Task: estimate the PET-OMAD-S (machine-learned potential) result for Ge2PbS3 (P-3m1).
Answer: volume per atom 21.0 Å3/atom

Q: What does r²SCAN give for Na3Sc2InS6 (C2/m)?
A: The volume per atom is 20.4 Å3/atom.

Q: What does r2SCAN+U+rVV10 give for LiTl2VCl5 (Cmc2_1, no. 36)?
A: The volume per atom is 25.0 Å3/atom.

Q: What does PET-OMat-S (machine-learned potential) give for Cr6IrRh (Pm-3, no. 200)?
A: The volume per atom is 12.5 Å3/atom.

Q: What does rMS-RPBEl give for Cr2Mn3Al (P4/mmm, no. 123) (at 2.5 GPa)?
A: The volume per atom is 11.1 Å3/atom.

Task: estimate the BLYP result for LaMgNi2Ga2 (P-3m1, no. 164) (at 9 GPa).
Answer: volume per atom 17.4 Å3/atom

Q: What does r²SCAN give for Rb2CuFe(CN)6 (I4/mmm, no. 139)?
A: The volume per atom is 17.1 Å3/atom.
Experiment gives Rb2CuFe(CN)6 (Fm-3m) a volume of 15.53 Å³/atom (diffraction).

Task: estimate the r2SCAN+rVV10 result for IrWSe5 (P-1, no. 2).
Answer: volume per atom 21.3 Å3/atom

Q: What does MACE-MPA-0 (machine-learned potential) give for InGa2Al3Sb6 (P3m1) (at 3 GPa)?
A: The volume per atom is 29.2 Å3/atom.

Task: estimate the r2SCAN+rVV10 result for Sr4O3 (R-3m, no. 166).
Answer: volume per atom 21.0 Å3/atom

Task: estimate the GGA-PBEsol result for BaRh3Zn2 (P6/mmm, no. 191) (-2.4% biaxial strain in the (0001) plane).
Answer: volume per atom 17.2 Å3/atom

Q: What does HSE give for Li4Ba2Ca2SbAs3 (Cm)?
A: The volume per atom is 24.7 Å3/atom.

Task: estimate the PET-OMat-S (machine-learned potential) result for BeCN2 (I-42d, no. 122) (at 12 GPa).
Answer: volume per atom 8.5 Å3/atom

Task: estimate the r2SCAN+SOC result for TaW2B6 (R-3m, no. 166).
Answer: volume per atom 8.9 Å3/atom

Q: What does GGA-PBEsol give for CaPdF6 (Fm-3m, no. 225) (+1% biaxial strain in the (111) plane)?
A: The volume per atom is 17.7 Å3/atom.
In experiments on unstrained CaPdF6 (R-3), the volume is 14.18 Å³/atom (diffraction).

Task: estimate the PET-OMat-S (machine-learned potential) result for RhCu6Pt (P-6m2, no. 187).
Answer: volume per atom 12.7 Å3/atom